Calculated properties

Q: What does rSCAN give for tetragonal Pt2YCa (space group P4/mmm, no. 123) (+0.75% uniaxial strain along [001])?
A: The average DOS within approximately ±0.2 eV of the Fermi level is 0.421 states/eV per atom.

Task: estimate the DFT-PBEsol result for orthorhombic Co3FeB2 (space group Fmm2, no. 42).
Answer: average DOS within approximately ±0.2 eV of the Fermi level 1.060 states/eV per atom, spin polarization P close to the Fermi level -50.08 % and highest spin magnetic moment among all atomic sites 1.934 μ_B

Task: estimate the vdW-DF3-opt2 result for rhombohedral PbSi8C (space group R3m, no. 160) (remark: doubtful).
Answer: average DOS within approximately ±0.2 eV of the Fermi level 0.154 states/eV per atom

Q: What does DFT-PBEsol give for NbW2Mo4 (space group C2/m) (at 16 GPa)?
A: The average DOS within approximately ±0.2 eV of the Fermi level is 0.486 states/eV per atom.

Task: estimate the SCAN result for hcp Ru (space group P63/mmc, no. 194) (+3.38% shear strain between [1-100] and [0001]).
Answer: average DOS within approximately ±0.2 eV of the Fermi level 0.768 states/eV per atom and average Fermi velocity 6.723 10⁵ m/s

Task: estimate the DFT (LDA) result for orthorhombic NiYB2 (space group Amm2, no. 38) (+0.75% uniaxial strain along [100]).
Answer: average DOS within approximately ±0.2 eV of the Fermi level 0.647 states/eV per atom and average Fermi velocity 2.591 10⁵ m/s

Q: What does WC give for Nb2Pd4InGa (space group Pmmm)?
A: The average DOS within approximately ±0.2 eV of the Fermi level is 0.656 states/eV per atom.

Q: What does HSE12s give for orthorhombic Ca2P (space group Pnnm, no. 58)?
A: The average DOS within approximately ±0.2 eV of the Fermi level is 0.716 states/eV per atom.

Q: What does HSE12 give for AuPd2CuSn2 (space group P3m1) (+0.5% uniaxial strain along [1-100])?
A: The average DOS within approximately ±0.2 eV of the Fermi level is 0.229 states/eV per atom, the energy difference ΔE with respect to the unstrained lattice is 0.064 meV per atom and the uniaxial tensile stress (negative in compression) is -0.040 GPa.

Task: estimate the DFT-PBEsol result for trigonal Au4Ca3Sr (space group P3m1, no. 156).
Answer: average DOS within approximately ±0.2 eV of the Fermi level 0.528 states/eV per atom, G_VRH 8.85 GPa, E_VRH 24.12 GPa, elastic modulus C11 73.80 GPa, elastic modulus C12 56.36 GPa and elastic modulus C13 19.62 GPa

Task: estimate the DFT-HSE06 result for hexagonal SnPtMg2 (space group P63/mmc, no. 194).
Answer: average DOS within approximately ±0.2 eV of the Fermi level 0.160 states/eV per atom

Q: What does DFT-HSE06 give for Mg2Zn2Al (space group P4/mbm)?
A: The average DOS within approximately ±0.2 eV of the Fermi level is 0.324 states/eV per atom.

Task: estimate the MS-PBEl result for tetragonal IrK2Cl2Br4 (space group I4/mmm, no. 139).
Answer: average DOS within approximately ±0.2 eV of the Fermi level 0.633 states/eV per atom, spin polarization P close to the Fermi level -78.52 % and highest spin magnetic moment among all atomic sites 0.619 μ_B

Task: estimate the DFT-PBEsol result for Heusler InPd2Mn (+2% biaxial strain in the (001) plane).
Answer: average DOS within approximately ±0.2 eV of the Fermi level 0.512 states/eV per atom, average Fermi velocity 6.398 10⁵ m/s, spin polarization P close to the Fermi level -25.95 %, highest spin magnetic moment among all atomic sites 3.862 μ_B, MAE (positive for easy axis) 0.031 meV per atom and magneto-crystalline anisotropy energy (MAE) per volume (positive values favour an easy axis) 0.314 MJ/m³
In experiments on unstrained InPd2Mn (Fm-3m), the ordered moment is 4.3 μB (powder, for Mn, neutron diffraction).

Task: estimate the DFT-HSE06 result for tetragonal Al4ZnIr5 (space group P4/mmm, no. 123).
Answer: average DOS within approximately ±0.2 eV of the Fermi level 0.097 states/eV per atom

Q: What does DFT-r2SCAN give for tetragonal RuRhTa2 (space group P4/mmm, no. 123)?
A: The average DOS within approximately ±0.2 eV of the Fermi level is 0.973 states/eV per atom, the polarization-averaged intraband plasma energy is 6.192 eV, the ħω_p,ab is 6.611 eV, the intraband plasma frequency ωp (E ∥ c) is 5.256 eV, the product of resistivity and electron mean free path, averaged over directions is 6.921 10⁻¹⁶ Ω m² and the basal-plane ρλ is 6.310 10⁻¹⁶ Ω m².

Task: estimate the DFT-PBEsol result for TiTaCo4Ni2 (space group Pmm2).
Answer: average DOS within approximately ±0.2 eV of the Fermi level 0.870 states/eV per atom, spin polarization P close to the Fermi level -41.89 %, highest spin magnetic moment among all atomic sites 0.843 μ_B, MAE (positive for easy axis) -0.012 meV per atom, magneto-crystalline anisotropy energy (MAE) per volume (positive values favour an easy axis) -0.169 MJ/m³ and orbital magnetic moment of the most magnetic element 0.029 μ_B

Task: estimate the DFT-HSE06 result for orthorhombic Y5AsSe4 (space group Immm, no. 71) (on the lattice of Sc5AsSe4).
Answer: average DOS within approximately ±0.2 eV of the Fermi level 0.317 states/eV per atom

Task: estimate the OFR2 result for orthorhombic Nb (space group Cccm, no. 66).
Answer: average DOS within approximately ±0.2 eV of the Fermi level 1.065 states/eV per atom

Q: What does MGGAC give for tetragonal Ti2HfSi2 (space group P4/mbm, no. 127)?
A: The average DOS within approximately ±0.2 eV of the Fermi level is 0.692 states/eV per atom.

Task: estimate the DFT-HSE06 result for tetragonal AgCu2Y3 (space group P4/mmm, no. 123).
Answer: average DOS within approximately ±0.2 eV of the Fermi level 0.499 states/eV per atom

Q: What does PBEsol+SOC give for trigonal NbTaN (space group P31m, no. 157)?
A: The average DOS within approximately ±0.2 eV of the Fermi level is 0.376 states/eV per atom.

Task: estimate the DFT-r2SCAN result for hexagonal In3Ag4Cu (space group P-6m2, no. 187) (on the lattice of AuAg4In3) (remark: doubtful).
Answer: average DOS within approximately ±0.2 eV of the Fermi level 0.376 states/eV per atom

Task: estimate the HISS result for Cr4Co2CAs (space group P-3m1) (on the lattice of Cr4Zn2CAs).
Answer: average DOS within approximately ±0.2 eV of the Fermi level 0.157 states/eV per atom, spin polarization P close to the Fermi level 50.25 % and highest spin magnetic moment among all atomic sites 4.090 μ_B